First-principles data

Ga4Al3N3As4 (space group Imm2)
functional: SevenNet-0 (machine-learned potential)
atomic volume: 17.6 A^3/atom

SrPdCuGa2 (space group I-4m2)
functional: r2SCAN
atomic volume: 19.7 A^3/atom

Ga4Al2Sn (space group P-1)
functional: r2SCAN
atomic volume: 18.9 A^3/atom

YOs2 (space group Fd-3m)
functional: r2SCAN
atomic volume: 17.9 A^3/atom

TiO2-II
functional: LDA
atomic volume: 9.9 A^3/atom
lab value: TiO2 (P42/mnm): volume 10.41 Å³/atom (diffraction)

CaBrCl (space group Cmmm), 1 + 1 superlattice
functional: WC
atomic volume: 30.4 A^3/atom

Ru2FeAl (space group Fm-3m), -0.8% biaxial strain in the (110) plane
functional: LDA
remark: not the ground state
atomic volume: 12.4 A^3/atom

beta-NiGa
functional: PET-OMATPES (a learned potential that was trained on r2SCAN), at its own relaxed structure and not DFT's
atomic volume: 11.9 A^3/atom
lab value: volume 12.09 Å³/atom (diffraction)

Y2CuIn (space group P4/mmm)
functional: PET-OMAD-S (machine-learned potential)
atomic volume: 22.8 A^3/atom

Ti2NbPtN (space group P4/mmm)
functional: r2SCAN
atomic volume: 14.1 A^3/atom

ZrB12 (space group Fm-3m)
functional: r2SCAN+D3(BJ)
atomic volume: 7.7 A^3/atom
lab value: volume 7.82 Å³/atom (293 K, diffraction)

Rb2Ga2SeTe3 (space group C2)
functional: PBE0+SOC
atomic volume: 36.5 A^3/atom

Fe4Al3 (space group I4/mmm), +4.5% uniaxial strain along [001]
functional: PBEsol
atomic volume: 12.2 A^3/atom

Lu2Be2SiO7 (space group P-421m)
functional: r2SCAN+rVV10
atomic volume: 10.1 A^3/atom

HfZr2P2 (space group P4/mbm)
functional: r2SCAN
atomic volume: 17.7 A^3/atom

Au2AsP2 (space group C2/m)
functional: r2SCAN
atomic volume: 20.1 A^3/atom